Calculated properties

r2SCAN run on O₇OsTb₃ (Cmcm, no. 63) finished: electron occupation of the 5d subshell per terbium atom = 1.2, band center ε_5d − E_VBM of occupied Tb states = -3.51 eV, electron occupation of the 5d subshell per osmium atom = 5.2, band center ε_5d − E_VBM of occupied Os states = -4.33 eV, electron occupation of the 2p subshell per oxygen atom = 4.9, band center ε_2p − E_VBM of occupied O states = -3.20 eV
r²SCAN with spin–orbit coupling run on Se₃SiTl₂ (P-1, no. 2), holes in the valence band finished: Seebeck coefficient (1e+18 cm⁻³ doping, 300 K) = 555 μV K⁻¹, Seebeck coefficient (1e+19 cm⁻³ doping, 300 K) = 358 μV K⁻¹, Seebeck coefficient (1e+20 cm⁻³ doping, 300 K) = 175 μV K⁻¹, Seebeck coefficient (1e+21 cm⁻³ doping, 300 K) = 56 μV K⁻¹
r²SCAN+U run on Ca₂NiO₆Ta (P2₁/m, no. 11) finished: electric field gradient V_zz at Ni = 4.06 ×10²¹ V/m², nickel electric field gradient (EFG) asymmetry parameter = 0.22, magnitude of the Ni quadrupole coupling constant = 15.9 MHz, position of the highest-frequency peak in the nickel NQR spectrum = 8.01 MHz, electric field gradient V_zz at Ta = 9.53 ×10²¹ V/m², tantalum electric field gradient (EFG) asymmetry parameter = 0.60
HSE06 with spin–orbit coupling run on GeSc₂Te₄ (C2/m, no. 12) finished: thermopower S (undoped, best-conducting direction, 300 K) = -167 μV K⁻¹, thermopower S (undoped, best-conducting direction, 600 K) = 66 μV K⁻¹, thermopower S (undoped, best-conducting direction, 900 K) = 74 μV K⁻¹, undoped Seebeck coefficient along the second-best conducting direction at 600 K = -178 μV K⁻¹, undoped Seebeck coefficient along the second-best conducting direction at 900 K = -82 μV K⁻¹
r2SCAN run on rock-salt holmium(III) nitride, absolute temperature 300 K finished: Λ_median of heat-carrying phonons = 31 nm, median v_g (heat carriers) = 2.7 km s⁻¹, thermal-conductivity-weighted median phonon lifetime = 12 ps
r2SCAN run on CaHf5TiTaCo7Sb7As (R3m) finished: E_f = -0.69 eV per atom
DD-RSH-CAM run on orthorhombic magnesium silicon nitride (Pna2₁, no. 33), uniaxial [001] strain of +0.8% finished: calculated E_g = 6.38 eV; vs experiment: unstrained MgSiN2 (wurtzite-type superstructure, orthorhombic, Pna21): band gap = 5.6 eV (powder, X-ray absorption and emission spectroscopy)
r2SCAN run on Er₂Ge₅Ru₃ (Ibam, no. 72) finished: bulk elastic modulus = 152 GPa
rMS-RPBEl run on Ni₂Pd (P-3m1, no. 164) finished: net magnetic moment μ = 0.61 μ_B/atom
r²SCAN with HSE06 band edges run on B-type scandium sesquioxide, Sc interstitial finished: unpaired electron count at charge +3 = 0.00, unpaired electron count at charge +2 = 1, unpaired electron count at charge +1 = 2, unpaired electron count at charge 0 = 3
r2SCAN run on CaCo₂PSi (I4mm, no. 107) finished: imaginary dielectric function ε_2(633 nm) = 12
r²SCAN+rVV10 run on Cs3LaNp2Se6 (C2/m) finished: E above hull = 1 meV per atom, E_coh = 4.62 eV per atom, ρ = 5.95 g/cm³, formation energy per atom including spin-orbit coupling = -1.865 eV per atom
r2SCAN run on TiRuAs (Pnma), 99Ru Mössbauer spectrum finished: Ru Mössbauer isomer shift with respect to ruthenium metal = -0.44 mm/s, eQV_zz(Ru) = 0.24 mm/s, electric field gradient V_zz at Ru = 3.14 ×10²¹ V/m², ruthenium electric field gradient (EFG) asymmetry parameter = 0.25
r2SCAN run on La₄RhSn (C2/c, no. 15) finished: electron occupation of the 5d subshell per lanthanum atom = 2.2, E_F-referenced center of mass of the occupied La 5d partial DOS = -1.66 eV, electron occupation of the 4f subshell per lanthanum atom = 0.2, E_F-referenced center of mass of the occupied La 4f partial DOS = -1.59 eV, electron occupation of the 4d subshell per rhodium atom = 8.2, E_F-referenced center of mass of the occupied Rh 4d partial DOS = -3.01 eV
r2SCAN run on Ni12ZnIn3 (P4/mmm) finished: Drude plasma frequency = 4.14 eV, root-mean-square Fermi velocity = 3.60 ×10⁵ m/s, resistivity–mean free path product (ρλ) = 12.4 ×10⁻¹⁶ Ω m², ω_p,min = 3.69 eV, largest principal plasma frequency = 4.34 eV, ρ × λ (best axis) = 11.1 ×10⁻¹⁶ Ω m²
r2SCAN run on Ba₃In₂Pt₄Zn₂ (P-3m1, no. 164) finished: reflectance at 450 nm = 46 %, reflectance at 550 nm = 56 %, reflectance at 633 nm = 57 %, reflectance at 650 nm = 57 %